Measurements on NaCl (Fm-3m) find a Poisson's ratio of 0.25 (rock salt), a longitudinal speed of sound of 4.528 km/s (rock salt, 297 K, Hill average of measured single-crystal constants, resonance), a transverse speed of sound of 2.63 km/s (halite, isotropic polycrystalline average) and a Debye temperature of 281 K (representative value).
Q: What does LDA give for rock salt NaCl?
A: The Poisson's ratio (Voigt–Reuss–Hill average) is 0.267, the polycrystalline longitudinal sound velocity is 4.878 km s⁻¹, the aggregate shear-wave velocity VS is 2.750 km s⁻¹ and the Debye characteristic temperature from elastic data is 333.3 K.

In the lab, NaI (Fm-3m) shows a Poisson's ratio of 0.272 (NaCl structure, polycrystal, 298 K, Voigt-Reuss-Hill average of single-crystal constants, from single-crystal elastic constants), a longitudinal speed of sound of 2.72 km/s (298 K), a transverse speed of sound of 1.518 km/s (NaCl structure, polycrystal, derived from elastic constants and density, VRH average) and a Debye temperature of 167 K (single crystal, from elastic constants, sound velocities measured down to 4.2 K).
Q: What does PBE give for sodium iodide in Fm-3m?
A: The Poisson's ratio (Voigt–Reuss–Hill average) is 0.267, the polycrystalline longitudinal sound velocity is 2.715 km s⁻¹, the aggregate shear-wave velocity VS is 1.530 km s⁻¹ and the Debye characteristic temperature from elastic data is 155.2 K.

Task: estimate the PBEsol result for fluorite-type barium dichloride.
Answer: Poisson's ratio (Voigt–Reuss–Hill average) 0.330, polycrystalline longitudinal sound velocity 3.740 km s⁻¹, aggregate shear-wave velocity VS 1.885 km s⁻¹ and Debye characteristic temperature from elastic data 198.9 K

Task: estimate the PBEsol result for strontium diiodide in Fm-3m.
Answer: Poisson's ratio (Voigt–Reuss–Hill average) 0.353, polycrystalline longitudinal sound velocity 2.787 km s⁻¹, aggregate shear-wave velocity VS 1.327 km s⁻¹ and Debye characteristic temperature from elastic data 128.7 K